Computed values

According to r2SCAN+rVV10, ZrNbTe4 [C2/m, monoclinic] has an interband contribution to ε2 at 0.5 eV of 29, an interband contribution to ε2 at 0.75 eV of 20, an interband contribution to ε2 at 1 eV of 17, an interband contribution to ε2 at 1.25 eV of 12, an interband contribution to ε2 at 1.5 eV of 8.5 and an interband contribution to ε2 at 2 eV of 6.9.
According to r2SCAN+rVV10, MgFeSb6 [C2/m, monoclinic] has an abs(m_spin) on Fe (SOC) of 2.25 μB.
At the HISS level, In4GaN5 [Immm] shows a computed smallest valence-to-conduction band gap at the same k-point of 1.811 eV. Experimentally, Ga0.2In0.8N (alloy, P63mc) has a band gap of 0.98 eV (film, 10 K, photoluminescence).
At the HSE06 level, CuMnFeO4 [P4_122, tetragonal] shows a computed Eg^dir of 0.74 eV.
According to LDA, Ba2CoCuN2 [Pmmm, orthorhombic] (remark: doubtful: it includes the strain energy of another functional's geometry) has a formation enthalpy of -0.57 eV per atom.
According to r2SCAN shifted to the HSE06 gap, KNaPbF6 [P-31c, trigonal] has a long-wavelength limit of the optical refractive index n∞ of 1.42, an ion-clamped dielectric constant of 2.03, a n(589 nm) of 1.44, a long-wavelength Δn of 0.017, an optical birefringence at 589 nm of 0.018 and an Abbe value of 48.
According to r2SCAN+rVV10, Rb2MgGeTe4 [I-42m, tetragonal] has a hole eff. mass (ab plane) of 0.77 m_0 and a m*h,∥c of 1.1 m_0.
According to HSE06, TiI2Cl [Amm2, orthorhombic] has a computed Eg^dir of 2.23 eV and a computed Eg (with SOC) of 2.19 eV.
According to r2SCAN, YSc2Ag4Si4 [Immm, orthorhombic] has a bulk modulus K of 109 GPa.
At the rSCAN level, K2MgC2O6 [R-3m, rhombohedral] (remark: doubtful) shows a reciprocal of the direction-averaged inverse hole effective mass of 1.764 m_0.
According to PET-OMat-S+D3(BJ) (machine-learned potential), Ga3AlPAs3 [P3m1, trigonal] (+1% biaxial strain in the (0001) plane) has a lowest optical phonon frequency at Γ (imaginary shown as negative) of 47.67 1/cm.
At the r2SCAN level, ZrGe [Cmcm] (+3% biaxial strain in the (001) plane, other dimensions held) shows a mean distance to the closest neighbouring atom of 2.749 Å, a smallest first-neighbour distance of zirconium of 2.805 Å and a longest Zr bond length in the first coordination shell of 3.121 Å.
At the r2SCAN+U level, CuMnIrO6 [P-1] shows a computed E_gap of 0.50 eV.
According to r2SCAN+rVV10, monoclinic Y2MoO6 (100) deposited on tetragonal Ca4Sb2O (001) has a work of interfacial separation of 1.04 J/m², a shortest distance across the interface of 2.24 Å and an interfacial dipole of -0.145 eV.
At the r2SCAN level, CuNbTe2 [P2_1/m, monoclinic] shows a partial DOS of Cu 3d states at EF per eV and Cu atom of 0.11, a partial DOS of Nb 4d states at EF per eV and Nb atom of 0.71, a partial DOS of Te 5s states at EF per eV and Te atom of 0.009 and a partial DOS of Te 5p states at EF per eV and Te atom of 0.23.
At the HSE06 level, the (1 1 0) facet of monoclinic ZnSiO3 pyroxene (terminated by O over Zn, from the bulk band edges) shows a surface electron affinity (EA) of 3.68 eV.
According to MACE-MPA-0 (machine-learned potential), LaIrSiN [P4/nmm, tetragonal] has a lowest optical phonon frequency at Γ (imaginary shown as negative) of 65.61 1/cm.
At the r2SCAN level, Ni17Al12Si20 [I-43m, cubic] shows a formation enthalpy of -0.50 eV per atom.
According to r2SCAN, NaGeSbO5 [C2/c, monoclinic] has a cV(298 K) of 0.495 J/g·K.
According to r2SCAN, rock-salt VN [Fm-3m, cubic] (remark: In frozen waves, with the same functional and other k-points, the mode nearest to the one at 429 cm⁻¹ lies at 456, so that frequency is doubtful) has a wavenumber shift per unit pressure of the highest-lying mode of 3.2 cm-1/GPa, a mode Grüneisen parameter of the highest-frequency phonon of 1.98, a lowest Grüneisen parameter among modes from 50 cm-1 upward of 1.98 and a bulk modulus B of 270 GPa. In experiments on VN (B1, Fm-3m), the bulk modulus is 268 GPa (film on MgO substrate).
At the r2SCAN level, Mg5AgIn [P4/mmm, tetragonal] shows an interband contribution to ε2 at 3 eV of 5.1 and an interband contribution to ε2 at 5 eV of 1.0.
According to HSE06, CaTiPt2Sn [I-4m2, tetragonal] (on the lattice of CaTiPt2Al) (remark: without LO-TO splitting) has a highest Γ-point phonon frequency of 272 1/cm.
At the r2SCAN+rVV10 with HSE06 band edges level, Fm-3m Au(100) on I4/mmm Bi2O2Te(112), fit 4 (remark: this method failed a lab check: a barrier's change between two metals on one substrate) shows a p-type barrier height of 0.584 eV.
At the r2SCAN level, CaPb2IrO6 [P21/c] shows a total magnetic moment per atom of 0.00 μ_B/atom.